Simulation summary

Q: What does hybrid DFT (HSE06) give for Ca4Mg3H14 (P-62m)?
A: The theoretical least direct gap is 4.28 eV.

Q: What does hybrid DFT (HSE06) give for Na4Al3Si3O12I (P-43n)?
A: The theoretical least direct gap is 5.47 eV, the theoretical band gap with spin-orbit coupling is 5.18 eV and the theoretical least direct gap with spin-orbit coupling is 5.18 eV.

Task: estimate the hybrid DFT (HSE06) result for Bi3Se2S2Cl (C2/m).
Answer: theoretical least direct gap 1.40 eV, theoretical band gap with spin-orbit coupling 0.31 eV and theoretical least direct gap with spin-orbit coupling 0.60 eV

Q: What does hybrid DFT (HSE06) give for TiNb3O6 (R-3)?
A: The theoretical least direct gap is 1.60 eV, the density is 5.42 g/cm³ and the energy above competing phases is -61 meV/atom.

Task: estimate the hybrid DFT (HSE06) result for Rb2MgI2Cl2 (I4/mmm).
Answer: theoretical least direct gap 4.65 eV, theoretical band gap with spin-orbit coupling 4.31 eV and theoretical least direct gap with spin-orbit coupling 4.31 eV

Q: What does hybrid DFT (HSE06) give for Dy3Cu3Sb4 (I-43d) (remark: 4f levels left out)?
A: The theoretical least direct gap is 0.67 eV, the theoretical band gap with spin-orbit coupling is 0.50 eV and the theoretical least direct gap with spin-orbit coupling is 0.59 eV.

Q: What does hybrid DFT (HSE06) give for Sr4FeRh2O9 (P321)?
A: The theoretical least direct gap is 1.41 eV.

Task: estimate the revPBE result for CdCl2-type NiCl2 (R-3m) (remark: it relaxed far from the starting structure).
Answer: theoretical least direct gap 1.52 eV
As measured, it has a band gap of 4.7 eV (single crystal, 100 K, photoconductivity).

Task: estimate the hybrid DFT (HSE06) result for Mg4Sb2O9 (P-3c1).
Answer: theoretical least direct gap 4.85 eV

Task: estimate the r²SCAN+rVV10 result for C2H8Cl2N4O2Zn (P-1).
Answer: theoretical least direct gap 5.46 eV

Q: What does DFT (r2SCAN) give for BaSn2(OH)6 (R-3)?
A: The theoretical least direct gap is 3.41 eV.

Q: What does hybrid DFT (HSE06) give for Ca5Nb4O15 (P-3m1)?
A: The theoretical least direct gap is 4.12 eV and the theoretical band gap with spin-orbit coupling is 4.01 eV.

Q: What does hybrid DFT (HSE06) give for CsZn4Sb3O12 (R3)?
A: The theoretical least direct gap is 3.74 eV, the theoretical band gap with spin-orbit coupling is 3.51 eV and the theoretical least direct gap with spin-orbit coupling is 3.70 eV.

Q: What does hybrid DFT (HSE06) give for ordered ZnTe0.8S0.2 (Imm2)?
A: The theoretical least direct gap is 1.99 eV, the theoretical band gap with spin-orbit coupling is 1.80 eV and the theoretical least direct gap with spin-orbit coupling is 1.80 eV.

Q: What does hybrid DFT (HSE06) give for triplite LiCu(SO4)F?
A: The theoretical least direct gap is 4.39 eV.

Q: What does r²SCAN+rVV10 give for C15H14N2O2 (Pc)?
A: The theoretical least direct gap is 2.39 eV.

Q: What does r²SCAN+rVV10 give for Tl2PtBrCl3 (Amm2)?
A: The theoretical least direct gap is 1.94 eV and the theoretical band gap with spin-orbit coupling is 1.32 eV.

Q: What does hybrid DFT (HSE06) give for GaAsHBr (P3m1)?
A: The theoretical least direct gap is 1.98 eV and the theoretical band gap with spin-orbit coupling is 1.84 eV.

Task: estimate the DFT (r2SCAN) result for CsRbNbF6 (P-31c).
Answer: theoretical least direct gap 0.99 eV

Q: What does hybrid DFT (HSE06) give for Ca2Bi2O7 (Imma)?
A: The theoretical least direct gap is 1.90 eV, the theoretical band gap with spin-orbit coupling is 1.92 eV and the theoretical least direct gap with spin-orbit coupling is 1.92 eV.

Q: What does hybrid DFT (HSE06) give for Rb2HgGeTe4 (I-42m)?
A: The theoretical least direct gap is 1.33 eV.

Q: What does hybrid DFT (HSE06) give for Ag3AsSe4 (I-42m)?
A: The theoretical least direct gap is 0.62 eV and the theoretical band gap with spin-orbit coupling is 0.53 eV.